Computed values

formula; symmetry; system; method; remark; result; measured
Li2H6PtO6; P-3; -; HSE06+D3; -; calculated E_gap 4.6 eV; -
CH₃O₃PSn; P2₁/c, monoclinic; -; r2SCAN+rVV10 and r2SCAN; -; "electron Fröhlich parameter αe 3.01; binding energy of the electron polaron 136 meV; electron polaron mass 1.8 m0; mean energy of the longitudinal polar phonons 43 meV"; -
MnCa₂O₄; Pbam, orthorhombic; -; r2SCAN+U; -; "magnitude of the Mn quadrupole coupling constant 73.9 MHz; max. NQR freq. (Mn) 21.7 MHz"; -
La₂OI₃; C2/m, monoclinic; -; r2SCAN+rVV10; -; "formation energy relative to the convex hull 61 meV atom⁻¹; E_coh 4.93 eV per atom; theoretical density 5.54 g cm⁻³; formation energy per atom including spin-orbit coupling -2.305 eV per atom"; -
AlZnNiCo; P4mm, tetragonal; -; r²SCAN; -; "volume scaling exponent of the magnetic moment 3.78; bulk modulus 157 GPa"; -
PbSe; Cmcm, orthorhombic; -; HSE06 + spin-orbit coupling; -; "intrinsic carrier density at 600 K 9.2e+15 per cm³; intrinsic carrier density at 900 K 3.9e+17 per cm³"; -
A-site-ordered perovskite Mn₄Cu₃LaO₁₂; -; -; r2SCAN+U; -; net magnetization 0.5 Bohr magnetons per atom; -
HfZr3Ge2; Fmm2; -; r²SCAN; -; compression modulus 130 GPa; -
Ga₃NbSc₂; Cmmm, orthorhombic; -; r²SCAN; -; "stiffness matrix element C11 150 GPa; stiffness matrix element C12 63.0 GPa; stiffness matrix element C13 87.5 GPa; stiffness matrix element C22 162 GPa; stiffness matrix element C23 80.8 GPa; stiffness matrix element C33 140 GPa"; -
K3CuSn2Si2; Pmmn; -; HSE06; -; enthalpy of formation -0.1 eV per atom; -
Mo₃WSe₃Te₅; P3m1, trigonal; -; rev-vdW-DF2; -; "lattice parameter a 3.448 angstrom; lattice constant c 27.37 angstrom; theoretical density 7.937 g cm⁻³; mean nearest-neighbour distance 2.643 angstrom"; -
AgAlTe2; I-42d; -; r2SCAN, of the electrons alone, at long wavelengths; -; "linear birefringence 0.031; refractive index n 2.752"; -
Ga₄NiLa₂Ge₂; I4/mmm, tetragonal; -; MACE-MPA-0 (machine-learned potential); -; lowest ω_opt(Γ) (< 0 if imaginary) 52.21 cm⁻¹; -
Cu(001) on Ga2O3(0001) (corundum structure); -; -; r2SCAN+rVV10 with HSE06 band edges; -; n-type Schottky barrier 1.63 eV; Cu on Ga2O3 (β): Schottky barrier for electrons 1.32 eV (film, 1.6e+18 carriers per cm³, n-type, sputtered contact on PLD epilayer, ideality factor 1.03, I-V)
RuBiS; P2₁/c, monoclinic; -; r²SCAN; -; "Bi root mean square displacement (1D RMSD) at 0 K 0.029 angstrom; Ru root mean square displacement (1D RMSD) at 0 K 0.031 angstrom; S root mean square displacement (1D RMSD) at 0 K 0.044 angstrom"; -
SnZnLa₂; Fm3̄m, cubic; -; r²SCAN; -; volume 29 A^3/atom; -
NdMg; Pm-3m; -; r²SCAN; -; "wavelength at the reflectance minimum 400 nm; R at the reflectance dip 51 %"; -
YPdPt4; F-43m; -; r²SCAN; -; "ε1 at 633 nm 0.13; imaginary permittivity ε″ at 633 nm 29"; -
PdCd₂F₈; C2/m, monoclinic; -; r2SCAN shifted to the HSE06 gap; -; "refractive index (589 nm, 4° from c) 1.71; refractive index along the b axis at 589 nm 1.77; refractive index at 589 nm nearly normal to the bc plane 1.82"; -
CaB2S4; R-3; -; HSE06; -; "calculated smallest direct gap 3.82 eV; calculated electronic band gap Eg with SOC included 3.82 eV"; -
WMo3Se8; P-6m2; -; r2SCAN+rVV10 and r2SCAN; signs depend on the cell's orientation; piezoelectric strain constant d22 0.3 pC/N; -
π-SnS; P2₁3, cubic; -; r2SCAN+rVV10; -; volume 25 A^3/atom; SnS (Pnma): volume 24.31 Å³/atom (diffraction)
VInLi₂F₆; P1, triclinic; -; HSE06; -; calculated E_gap 3.3 eV; -
PtNi₂Ag₂O₆; C2/m, monoclinic; -; r2SCAN+U; -; enthalpy of formation -0.7 eV per atom; -
MnAl3; I4/mmm; Pb substituting for Al (site 1 of 2), 1 in 27; HSE06; doubtful: it includes the strain energy of another functional's geometry; substitution energy 1.5 eV; -
BaTe₂O₆; Cmcm, orthorhombic; -; r²SCAN; -; "Ba root mean square displacement (1D RMSD) at 0 K 0.044 angstrom; Te root mean square displacement (1D RMSD) at 0 K 0.031 angstrom; O root mean square displacement (1D RMSD) at 0 K 0.060 angstrom"; -
LuAsP4; P21/m; -; r²SCAN; -; me* 0.43 m0; -
Gd₂ICl₅; Amm2, orthorhombic; temperature: 300; HSE06+D3; without scattering by spins; "phonon thermal conductivity in the direction of highest conductivity at room temperature from HSE06 Boltzmann transport calculations 3.30 W m-1 K-1; average lattice thermal conductivity without isotope scattering at room temperature from the Boltzmann transport equation using HSE06 2.00 W m-1 K-1; a-axis lattice thermal conductivity at room temperature (BTE, HSE06) 1.94 W m-1 K-1; lattice thermal conductivity κb at room temperature from HSE06 BTE calculations 3.30 W m-1 K-1; component of the lattice thermal conductivity tensor along c at room temperature (DFT-HSE06, BTE) 0.71 W m-1 K-1"; -
scheelite-type LuPO₄; -; neutral O vacancy defect (v_O), 24-atom cell, μi = μi(pure element); r²SCAN; -; defect formation energy 5.1 eV; -
brookite TiO₂; -; Y dopant on a Ti site (Y_Ti); r2SCAN, against HSE06's band edges; -; "donor transition level below the conduction band minimum 3.40 eV; acceptor energy level EA measured from the top of the valence band 0.46 eV; trap depth of the deepest defect level, relative to the nearest band edge 0.46 eV"; -
Ir2Pt2Cu; P-3m1; -; LDA; -; net magnetization 0.0 Bohr magnetons per atom; -
Ga₆Fe₆Tb; Immm, orthorhombic; -; r²SCAN; -; local magnetic moment on Tb excluding 4f moments -0.15 Bohr magnetons; -